First-principles data

r2SCAN meta-GGA run on ordered WGe0.25Si1.75 (space group #99) finished: volume = 13.6 A^3/atom
PET-OMat-S (machine-learned potential) run on CuGe2La2Pd (space group #187) finished: volume = 22.8 A^3/atom
r²SCAN+U run on CoCr2Ti3(PO4)6 (space group P1) finished: volume = 12.3 A^3/atom
r2SCAN meta-GGA run on CCo2NiZn (space group #123) finished: volume = 10.5 A^3/atom
DFT (PBEsol) run on AsBaP2 (space group #2) finished: volume = 24.8 A^3/atom
r2SCAN meta-GGA run on BeWMoN4 (space group R3m) finished: volume = 9.1 A^3/atom
r2SCAN meta-GGA run on Co4InLa8 (space group #12) finished: volume = 27.8 A^3/atom
r2SCAN meta-GGA run on rock salt magnesium sulphide finished: volume = 17.6 A^3/atom [experiment: volume 17.61 Å³/atom (diffraction)]
r2SCAN meta-GGA run on MgSc2Zr3 (space group #63) finished: volume = 23.6 A^3/atom
r2SCAN meta-GGA run on BaCuIrRh (space group #160) finished: volume = 22.7 A^3/atom
r2SCAN meta-GGA run on Cd4Mg2SSeTe4 (space group #8) finished: volume = 31.6 A^3/atom
PBEsol+D3 run on ordered Mg0.5Hg0.5Te (space group #115) finished: volume = 32.5 A^3/atom
r2SCAN meta-GGA run on Au5Cs6I (space group #12) finished: volume = 50.0 A^3/atom
MACE-MPA-0+D3(BJ) (machine-learned potential) run on Sr2ZrPbO6 (space group Pmma) finished: volume = 14.6 A^3/atom
r²SCAN+U run on LaTi0.5Co0.5O3 (space group Pnma), random alloy finished: volume = 12.4 A^3/atom
DFT (PBEsol) run on Hf2RhZr3 (space group #166) finished: volume = 20.6 A^3/atom
r2SCAN meta-GGA run on Pt9Rh15Sn4 (space group #166) finished: volume = 15.0 A^3/atom
PET-OMat-S (machine-learned potential) run on Sc5AlTe4 (space group I4/m), at 0.5 GPa finished: volume = 25.0 A^3/atom
r²SCAN-L run on CaAg5 (space group F-43m) finished: volume = 20.3 A^3/atom
r2SCAN meta-GGA run on RuSc3Si3 (space group #62) finished: volume = 17.1 A^3/atom
DFT (PBEsol) run on O6PbSr2U (space group #225) finished: volume = 17.2 A^3/atom
r²SCAN+D3(BJ)-ATM run on MgPt3Se8 (space group #166) finished: volume = 22.0 A^3/atom
PET-OMat-S (machine-learned potential) run on Ni2Sc2Sn (space group #71) finished: volume = 17.4 A^3/atom [experiment: Ni2Sc2Sn (P4/mbm): volume 17.00 Å³/atom (diffraction)]
r2SCAN meta-GGA run on As2CaO6 (space group #162) finished: volume = 11.5 A^3/atom
r2SCAN meta-GGA run on CuPt3Zn4 (space group #139) finished: volume = 13.8 A^3/atom
r2SCAN meta-GGA run on Sr3Cu2Zn2As4 (space group P-3m1) finished: volume = 22.3 A^3/atom
r2SCAN meta-GGA run on F6FrRe (space group #166) finished: volume = 19.8 A^3/atom
r2SCAN meta-GGA run on CsCl-type RuV, +1.2% [111] uniaxial strain finished: volume = 13.4 A^3/atom [experiment: unstrained RuV (Pm-3m): volume 13.37 Å³/atom (diffraction)]
PET-OMat-S+D3(BJ) (machine-learned potential) run on Ba2SrCaS4 (space group Cmmm) finished: volume = 29.0 A^3/atom
MACE-MPA-0+D3(BJ) (machine-learned potential) run on orthorhombic antimony(III) selenide (space group #62), +2% [001] uniaxial strain finished: volume = 27.6 A^3/atom [experiment: unstrained Sb2Se3 (Pnma): volume 26.92 Å³/atom (diffraction)]
r2SCAN meta-GGA run on BaMgOPo (space group #186) finished: volume = 28.6 A^3/atom
DFT (PBEsol) run on InNi (space group #65), under 9 GPa finished: volume = 14.1 A^3/atom